At the HSE06 level, Pb4Hg3S6Se (R3m) (at 1 GPa) shows a theoretical min. direct gap of 1.087 eV. According to LDA (VWN), Ni2In3 (P-3m1) (-1.6% uniaxial strain along [11-20]) has an average DOS within approximately ±0.2 eV of the Fermi level of 0.333 states/eV per atom. According to r2SCAN+rVV10 and r2SCAN, BaSrMgAs2 (Cmc2_1) has a vibrational frequency with the highest IR intensity of 263 1/cm, an intensity of the strongest infrared line of 264 km/mol, a total infrared intensity of 1439 km/mol and a highest polar LO phonon frequency of 287 1/cm. According to r²SCAN, TlTa3O6(SeO3)2 (P-3m1) has a theoretical bandgap energy of 3.18 eV. At the r²SCAN level, RbSeO4 (P-1) (remark: doubtful: it relaxed to a cell whose proportions differ from the given one's by over 8%) shows a lowest optical phonon frequency at Γ (imaginary shown as negative) of 40.91 1/cm. According to r2SCAN+SOC, holes in YAgP2S6 (P-31c) has a Seebeck coefficient (1e+18 cm⁻³ doping, 300 K) of 711 μV/K, a Seebeck coefficient (1e+19 cm⁻³ doping, 300 K) of 513 μV/K, a Seebeck coefficient (1e+20 cm⁻³ doping, 300 K) of 315 μV/K and a Seebeck coefficient (1e+21 cm⁻³ doping, 300 K) of 126 μV/K. At the r2SCAN shifted to the HSE06 gap level, NaBi3O2(AsO4)2 (P1) shows a n_∞ of 2.02, an optical dielectric constant of 4.10, a refractive index at a wavelength of 589 nm of 2.08, a birefringence in the long-wavelength limit of 0.071, a birefringence at 589 nm of 0.080 and an Abbe value of 27. According to r2SCAN+rVV10, VO2(IO3) (Cc) has a main component V_zz of the EFG tensor at V of -6.72 ×10²¹ V/m², an EFG asymmetry parameter η at the V site of 0.53, a magnitude of the V quadrupole coupling constant of 8.45 MHz, a highest NQR transition frequency for V of 1.76 MHz, a main component V_zz of the EFG tensor at I of -58.9 ×10²¹ V/m² and an EFG asymmetry parameter η at the I site of 0.38. At the SG4 level, TaNb2Pt3 (P4/mmm) shows a lowest optical phonon frequency at Γ (imaginary shown as negative) of 74.94 1/cm. At the r2SCAN+rVV10 level, the (110) facet of Ba2SnS4 (Ama2) (S-terminated, with S and S beneath, from the bulk band edges) shows a surface EA of 3.41 eV. At the LDA level, Ru (Im-3m) (remark: doubtful: it includes the strain energy of another functional's geometry) shows an energy relative to fcc of 564.5 meV per atom. At the r²SCAN level, Er4Ir7Ge6 (Im-3m) shows a mean phonon frequency ⟨ω⟩ for Er atoms of 109 1/cm, a mean phonon frequency ⟨ω⟩ for Ir atoms of 129 1/cm and a mean phonon frequency ⟨ω⟩ for Ge atoms of 202 1/cm. At the r²SCAN level, rocksalt CaTe (Fm-3m) shows a bulk modulus K of 40 GPa. Experimentally, it has a bulk modulus of 42 GPa (powder). According to r2SCAN+U, ZnCr2GeO6 (R3) has a ΔE_hull of 66 meV per atom and a density ρ of 5.72 g/cm³. According to r²SCAN, MnRh2As (Immm) has a ΔH_f of -0.41 eV atom⁻¹. At the HSE06 level, Ge on Y's site next to Ge on Y's site in cubic Y2O3 (Ia-3) shows a (2+/0) thermodynamic transition level above the valence band edge of 3.32 eV, a (2+/0) thermodynamic transition level below the conduction band edge of 2.34 eV, a (0/2−) thermodynamic transition level above the valence band edge of 4.12 eV and a (0/2−) thermodynamic transition level below the conduction band edge of 1.54 eV. At the r²SCAN level, YNb2O5N (Pnma) shows a volume per atom of 12.2 Å3/atom. At the r2SCAN+rVV10 level, SrGa2Bi2 (P2/m) shows a mean energy of the filled bismuth 6p states measured from the Fermi level of -2.54 eV. According to r²SCAN, the (001) facet of Be2Sn2As3P (C2) (terminated by a half layer of As, with Sn beneath) has an outward shift δz of outer As atoms with respect to mid-slab of -0.30 Å. At the r2SCAN+SOC level, Ag2Mn3S6 (C2/m) shows an Ag orbital magnetic moment (spin quantization axis along b) of 0.016 μB. According to r2SCAN+rVV10, Ba2ZnTeSe5 (Cmc2_1) has a 5p orbital population per Te atom (occupied states) of 3.2, a 4p orbital population per Se atom (occupied states) of 5.0 and a mean energy of the filled selenium 4p states measured from the valence band edge of -1.86 eV. At the r2SCAN+U+rVV10 level, a neutral O vacancy in VMoO5 (P4/n) (site 2c at 0.25 0.25 0.73, O-rich) shows a change in net magnetic moment of 2 μB. According to SevenNet-l3i5 (machine-learned potential), S at the Cl position in K2MgCl2I2 (I4/mmm) (1 in 10) has a ΔE_sub of 1.93 eV. According to r2SCAN with HSE06 band edges, a Se monovacancy in FeSbSe (P2_1/c) has a (+/0) thermodynamic transition level above the valence band edge of 0.67 eV and a (+/0) thermodynamic transition level below the conduction band edge of 0.49 eV.